First-principles data

Formula & Space group & System & Method & Remark & Result & experiment \\
\hline
LaIr5 & P6/mmm & - & DFT (r2SCAN) & - & volume 17.8 Å^3/atom & volume = 17.63 Å³/atom (diffraction) \\
IrGa3 & Cmcm & - & DFT (r2SCAN) & - & volume 17.1 Å^3/atom & - \\
double perovskite Ba2MgTeO6 & - & - & DFT (r2SCAN) & - & mass per unit volume 6.44 g/cm^3; cohesive energy per atom 5.03 eV/atom & - \\
Rb2K4O3 & I4/mmm & - & DFT (r2SCAN) & - & computed minimum direct band gap 2.20 eV & - \\
K2CuScBr6 & P21/c & no spin & r2SCAN+rVV10 & - & volume 27.9 Å^3/atom & - \\
matlockite-type LaOCl & - & +3% biaxial strain in the (001) plane & CHGNet 0.3.0+D3(BJ) (machine-learned potential) & - & volume 19.6 Å^3/atom & unstrained LaOCl (P4/nmm): volume = 19.46 Å³/atom (diffraction) \\
InGaAlP3 & P3m1 & +1.6% uniaxial strain along [0001] & DFT-PBEsol & - & lowest optical-branch frequency at the BZ center (negative for an imaginary mode) 59.14 cm^-1; lattice thermal conductivity at room temperature, averaged over x, y and z 31.99 W/m-K; κL (⊥ c, 300 K) 36.55 W/m-K; κL,c(300 K) 22.87 W/m-K; direction-averaged lattice contribution to the thermal conductivity at room temperature with every element isotopically pure 32.54 W/m-K & - \\
SnSi2Ge3 & P3m1 & Al substituting for Sn, 1 in 4 & DFT-PBE & - & substitution energy -0.28 eV & - \\
BaYCuTeSe2 & Cmcm & - & hybrid DFT (HSE06) & - & magnetic moment 0.00 μB/atom & - \\
L10 AuAg & P4/mmm & +3% uniaxial strain along [100], other dimensions held & PBE+D3(BJ) & - & average DOS within approximately ±0.2 eV of the Fermi level 0.266 states/eV per atom; mean Fermi velocity ⟨vF⟩ 12.71 10⁵ m/s; strain energy 7.918 meV/atom; σ_uniaxial (tensile > 0) 4.787 GPa & - \\
BaMg2PbSn & P4/nmm & - & DFT (r2SCAN) & - & electrical resistivity at 300 K 25.5 μΩ-cm & - \\
L10 CuAu & - & - & DFT (r2SCAN) & - & G 28 GPa; elastic modulus 80 GPa & CuAu (fcc, Fm-3m): Young's modulus = 102.97 GPa (polycrystal) \\
rhombohedral LaOF & - & - & DFT-PBEsol & - & mass per unit volume 6.183 g/cm^3; average distance from each atom to its closest neighbor 2.442 Å; unit-cell edge length a 4.016 Å; lattice parameter c 20.07 Å; La-site bond length averaged over the 8 nearest neighbours 2.482 Å & a = 4.052, c = 20.211 Å (powder X-ray diffraction); LaOF (phase not stated): density = 6.02 g/cm³ \\
Mn4O3F2 & Pmma & - & r2SCAN+U & - & site magnetic moment (max.) 4.17 Bohr magnetons; net magnetization 0.00 T; magnetic energy difference ΔE = E_other − EFM (lowest-energy other order) -109.2 meV per magnetic atom & - \\
FeO(OH) & I41md & - & r2SCAN+U & - & E_f -1.38 eV/atom & FeO(OH) (goethite, Pnma): formation enthalpy = -558.1 kJ/mol (298 K) \\
LiAl3 & P63/mmc & - & linear response in r2SCAN & - & electron-phonon coupling constant 0.47 & - \\
TaNb2 & I4/mmm & - & DFT-PBEsol & - & Allen–Dynes logarithmic average frequency 13.3 meV; London penetration depth λL in the clean limit 34 nm; ξ_clean 31 nm; relative width of the superconducting gap distribution on the Fermi surface 22 %; λep⟨(ħω)²⟩ 289 meV² & - \\
Ga3P2As & I-4m2 & - & PET-OMat-S (machine-learned potential) & - & lattice thermal conductivity at room temperature, averaged over x, y and z 32.97 W/m-K; κL (⊥ c, 300 K) 36.32 W/m-K; direction-averaged lattice contribution to the thermal conductivity at room temperature with every element isotopically pure 33.90 W/m-K & - \\
Li2HfN2 & P42/nmc & - & DFT (r2SCAN) & - & mass per unit volume 6.39 g/cm^3; energy above the convex hull of competing phases 127 meV/atom; cohesive energy per atom 5.05 eV/atom & - \\
InGaSe2 & Cm & isolated sheet, 2 layers & MACE-MPA-0+D3(BJ) (machine-learned potential) & - & energy of cleavage 0.29 J/m^2 & - \\
WSSe & C2/m & sheet, 2 layers & PET-MAD-S 1.6+D3(BJ) (machine-learned potential) & - & energy of cleavage 0.48 J/m^2 & - \\
CaMg2Sb2 & P-3m1 & -0.5% biaxial strain in the (0001) plane & PBE0@PBE & - & computed electronic band gap 2.06 eV & - \\
CaPdGeSi2 & I4mm & - & DFT (r2SCAN) & - & Allen-Dynes logarithmic average frequency ωln calculated with the r2SCAN functional 15.2 meV; clean-limit London penetration depth (r2SCAN) 51 nm; clean-limit coherence length (r2SCAN) 145 nm; relative spread of the superconducting gap Δk across the Fermi surface in r2SCAN 35 %; r2SCAN product λ⟨ω²⟩ of EPC constant and mean square phonon frequency 293 meV² & - \\
wurtzite GaN & - & +1.6% biaxial strain in the (11-20) plane & DFT (r2SCAN) & - & computed direct band gap 2.054 eV & unstrained GaN (2H, P63mc): band gap = 3.39 eV (direct) \\
fluorite-type SnO2 & - & - & rSCAN & doubtful: it includes the strain energy of another functional's geometry & energy relative to the rutile phase 269.5 meV/atom & - \\
cubic BAs & - & +1.2% biaxial strain in the (111) plane & PET-OMAD-S (machine-learned potential) & - & lattice thermal conductivity at room temperature, averaged over x, y and z 730.9 W/m-K; κL (⊥ c, 300 K) 725.1 W/m-K; κL,c(300 K) 742.6 W/m-K; direction-averaged lattice contribution to the thermal conductivity at room temperature with every element isotopically pure 796.0 W/m-K & unstrained BAs (F-43m): thermal conductivity = 1160 W/(m K) (295 K, time-domain thermoreflectance); unstrained BAs (zincblende, F-43m): thermal conductivity = 1300 W/(m K) (single crystal, 298 K, nearly defect-free), thermal conductivity = 1260 W/(m K) (single crystal, 298 K, isotopically pure 10B, highest of many spots, time-domain thermoreflectance) \\
zinc-blende CdTe & F-43m & +1% biaxial strain in the (001) plane & GW (G₀W₀@PBEsol) & - & computed electronic band gap 1.25 eV & unstrained CdTe (zinc blende, F-43m): band gap = 1.5 eV \\
Ga4As3P & P-43m & - & PBE+D3 & - & computed largest energy gap near the Fermi level 0.446 eV; computed HOMO-LUMO gap 0.446 eV & Ga4As3P (alloy, F-43m): band gap = 1.72 eV (film, photoluminescence) \\
ZnBe3Se4 & P-43m & - & DFT (r2SCAN) & - & magnetic moment 0.00 μB/atom & - \\
Rb2CdPdF6 & Fm-3m & - & DFT (r2SCAN) & - & mass per unit volume 5.02 g/cm^3; energy above the convex hull of competing phases 20 meV/atom; cohesive energy per atom 3.60 eV/atom & - \\
TlNi2Se2 & I4/mmm & - & DFT (r2SCAN) & - & mass per unit volume 7.88 g/cm^3; energy above the convex hull of competing phases 39 meV/atom; cohesive energy per atom 3.60 eV/atom; total density of states (TDOS) at EF 0.51 per eV per atom & - \\
K3Si3B11 & Cm & - & r2SCAN+rVV10 & - & magnetic moment 0.00 μB/atom & - \\